Simulation summary

According to PET-OMat-S (machine-learned potential), IrCoGe [P4/nmm, tetragonal] has a formation energy of -0.07 eV per atom.

At the DFT-r2SCAN level, Hf13C8N3S3 [P3m1, trigonal] shows a formation energy of -1.40 eV per atom.

According to DFT-r2SCAN, CuBeCr4Se8 [F-43m, cubic] has a formation energy of -0.78 eV per atom.

According to DFT-HSE06, Cu4Zn2Si2Se7S [Pm, monoclinic] has a formation energy of -0.57 eV per atom.

According to DFT-r2SCAN, AgCdAlSe3 [Cm, monoclinic] has a formation energy of -0.72 eV per atom.

According to DFT-r2SCAN, Ag3Be8Ga2AlO14 [P-3m1] has a formation energy of -2.37 eV per atom.

At the r2SCAN+rVV10 level, K6Br2Cl3F [C2/m] shows a formation energy of -2.25 eV per atom.

At the DFT-r2SCAN level, Ag3GaSiO5 [P-3m1, trigonal] shows a formation energy of -1.24 eV per atom.

According to DFT-r2SCAN, La3Ni2Ge2 [Pbcm] (no spin) has a formation energy of -0.68 eV per atom.

At the DFT-r2SCAN level, ThCo2SiC [Cmcm] shows a formation energy of -0.46 eV per atom.

At the MACE-MPA-0 (machine-learned potential) level, MgSn3N4 [I4/mmm] shows a formation energy of 0.15 eV per atom.

At the DFT-HSE06 level, MgMn4Ta4Nb4O24 [P1, triclinic] shows a formation energy of -2.64 eV per atom.

At the DFT-r2SCAN level, Sr6Co(CN2)2N3 [P21212, orthorhombic] shows a formation energy of -0.86 eV per atom.

According to DFT-HSE06, Pb2Si2CGe3 [Cmm2] (remark: doubtful: it includes the strain energy of another functional's geometry) has a formation energy of 0.51 eV per atom.

At the MACE-MPA-0 (machine-learned potential) level, WIr3Ni4 [I4/mmm] shows a formation energy of -0.02 eV per atom.

According to DFT-HSE06, Zr4N3 [Cmmm] has a formation energy of -1.64 eV per atom.

According to r2SCAN+rVV10, PdRh3Te8 [C2/m, monoclinic] has a formation energy of -0.43 eV per atom.

According to DFT-PBEsol, RhCuAl3 [I4mm, tetragonal] has a formation energy of -0.50 eV per atom.

According to DFT-r2SCAN, La5In3O [I4/mcm] has a formation energy of -1.17 eV per atom.

According to r2SCAN+U+rVV10, K3Ti2Br9 [P21, monoclinic] has a formation energy of -1.68 eV per atom.

According to DFT-r2SCAN, MgTi3O [Cmcm, orthorhombic] has a formation energy of -1.07 eV per atom.

At the r2SCAN+U+rVV10 level, KMnVCl6 [P312, trigonal] shows a formation energy of -1.72 eV per atom.

As measured, TaMn2 (C14 Laves, MgZn2-type, P63/mmc) has a formation enthalpy of -43.51 kJ/mol (high-temperature direct synthesis calorimetry). According to DFT-r2SCAN, TaMn2 [Fd-3m, cubic] has a formation energy of -0.05 eV per atom.

At the DFT-r2SCAN level, Ti2AlO [P63/mmc, hexagonal] shows a formation energy of -1.60 eV per atom.